First-principles data

gadolinium orthogallate in Pnma, orthorhombic, at 600 kelvin
functional: DFT (r2SCAN)
phonon thermal conductivity along the a axis: 3.2 W/(m·K)
lattice thermal conductivity along the b axis: 3.8 W/(m·K)
lattice part of the thermal conductivity along c: 3.7 W/(m·K)

LaTi₃ in Cmmm, orthorhombic
functional: DFT-LDA
remark: doubtful: it includes the strain energy of another functional's geometry
formation energy per atom: 0.30 eV per atom

AlSnSe2 in I4/mcm, electrons
functional: HSE06 with spin–orbit coupling
Seebeck coefficient at 900 K and a carrier concentration of 1e+18 cm⁻³: -5 μV/K
Seebeck coefficient at 900 K and a carrier concentration of 1e+19 cm⁻³: -5 μV/K
Seebeck coefficient at 900 K and a carrier concentration of 1e+20 cm⁻³: -5 μV/K
Seebeck coefficient at 900 K and a carrier concentration of 1e+21 cm⁻³: -2 μV/K

Ac2FePuO8 in P-1
functional: hybrid DFT (HSE06)
calculated direct gap E_g^dir: 2.49 eV

ZrIrPdGa in F4̄3m, cubic
functional: DFT (r2SCAN)
interband contribution to ε_2 at 0.5 eV: 56
interband contribution to ε_2 at 0.75 eV: 63
interband contribution to ε_2 at 1 eV: 35
interband contribution to ε_2 at 1.25 eV: 10
interband contribution to ε_2 at 1.5 eV: 8.1
interband contribution to ε_2 at 2 eV: 14

Ba₈Hf₃Sb₄O₂₄ in I4/mmm, tetragonal
functional: DFT (r2SCAN)
occupation n_5p per Ba atom: 5.9
occupied Ba 5p band centre relative to the VBM: -10.32 eV
occupation n_5d per Hf atom: 1.8
occupied Hf 5d band centre relative to the VBM: -3.11 eV
occupation n_5s per Sb atom: 0.7
occupied Sb 5s band centre relative to the VBM: -7.54 eV

witherite (BaCO3) in Pnma, Ba migration by the vacancy mechanism, charge: 2, path: the easiest that leads in all three directions
functional: r²SCAN on a learned potential's paths
3D migration barrier: 1.56 eV

SrSnSe₂ in Cm, monoclinic, holes in the valence band
functional: HSE06 with spin–orbit coupling
maximum PF/τ at 300 K with a Seebeck coefficient of at least 100 μV/K in magnitude: 2.9 ×10¹⁰ W/(m K² s)
maximum PF/τ at 600 K with a Seebeck coefficient of at least 100 μV/K in magnitude: 11 ×10¹⁰ W/(m K² s)
maximum PF/τ at 900 K with a Seebeck coefficient of at least 100 μV/K in magnitude: 52 ×10¹⁰ W/(m K² s)

ZnS₂O₆F₂ in P3̄, trigonal
functional: hybrid DFT (HSE06)
calculated direct gap E_g^dir: 8.13 eV
bandgap calculated with spin–orbit coupling (SOC): 7.37 eV

amorphous GeO2, F on O's site
functional: hybrid DFT (HSE06)
remark: this method missed its lab check; a learned potential made the glass; only 3 of 6 sites gave a value
SD of vertical charge transition level from E_VBM across defect sites (q: -1 → 0): 0.77 eV

Pr₂₃Mg₄Pt₇ in P6₃mc, hexagonal, H interstitial
functional: DFT (r2SCAN)
remark: 4f moments left out
interstitial hydrogen binding energy: 0.84 eV
volume occupied by a single inserted H atom: 4.8 Å³
change in total magnetization of the cell upon insertion of one H atom: -0.95 Bohr magnetons

CaCu₂O₄ in I4₁/a, tetragonal, N at the O position, in equilibrium with the host's decomposition products
functional: r²SCAN with HSE06 band edges
formation energy (E_F = E_g/2): 3.96 eV

Ga₄PAs₂Sb in R3m, rhombohedral
functional: DFT (r2SCAN)
mean atomic volume: 23.6 Å^3/atom

zinc-blende cadmium(II) telluride in F4̄3m, cubic, H–In defect pair (Hᵢ–In_Cd)
functional: hybrid DFT (HSE06)
remark: shallow levels aren't counted
most positive stable net charge: 2 e
most negative thermodynamically stable charge state: 0 e

Hf₂NbS₃Te₃ in P3m1, trigonal, (0001) in-plane biaxial strain of -1%
functional: r²SCAN+D3(BJ)
electronic density of states near the Fermi level (within about 0.2 eV): 0.473 states/eV per atom
E_strain: 2.174 meV atom⁻¹
mean in-plane stress (negative in compression): -1.262 GPa

CaBi₆V₄O₂₀ in P1̄, triclinic, holes in the valence band
functional: HSE06 with spin–orbit coupling
Seebeck coefficient at 300 K and a carrier concentration of 1e+18 cm⁻³: 673 μV/K
Seebeck coefficient at 300 K and a carrier concentration of 1e+19 cm⁻³: 474 μV/K
Seebeck coefficient at 300 K and a carrier concentration of 1e+20 cm⁻³: 278 μV/K
Seebeck coefficient at 300 K and a carrier concentration of 1e+21 cm⁻³: 83 μV/K

(112̄0) CaMg₂PBi surface in P3m1, trigonal, 4.5 Å thick film
functional: hybrid DFT (HSE06)
surface energy σ: 0.57 J/m^2

Sr₃Ga₄ in Immm, orthorhombic
functional: DFT (r2SCAN)
elastic stiffness constant C44: 25.9 GPa
elastic stiffness constant C55: 24.4 GPa
elastic stiffness constant C66: 28.4 GPa

KLu₂FeO₆ in R3̄, rhombohedral
functional: TASK
maximum local spin moment: 2.871 Bohr magnetons

Cu(100)/AgInTe₂(110)
functional: r²SCAN+rVV10
remark: this method failed a lab check: work of separation
W_sep: 1.44 J/m^2

germanium(IV) sulfide in Ibam, orthorhombic
functional: HSE06+D3
calculated direct gap E_g^dir: 3.28 eV
mass density: 3.06 g/cm3
energy above the lowest-energy combination of other phases: 40 meV atom⁻¹
measured: GeS2 (phase not stated): density = 3.01 g/cm³

C₅H₅BF₃NO in P1̄, triclinic
functional: r²SCAN+rVV10
mean atomic volume: 9.5 Å^3/atom
measured: volume = 10.15 Å³/atom (93 K, diffraction)

β-krypton(II) fluoride in P4₂/mnm, tetragonal
functional: diffusion Monte Carlo on cohesion (with LDA's fixed nodes)
DMC atomization energy per atom: 0.470 eV per atom

CdPt5P in P4/mmm
functional: DFT (r2SCAN)
lowest optical-branch frequency at the BZ center (negative for an imaginary mode): 58.36 cm^-1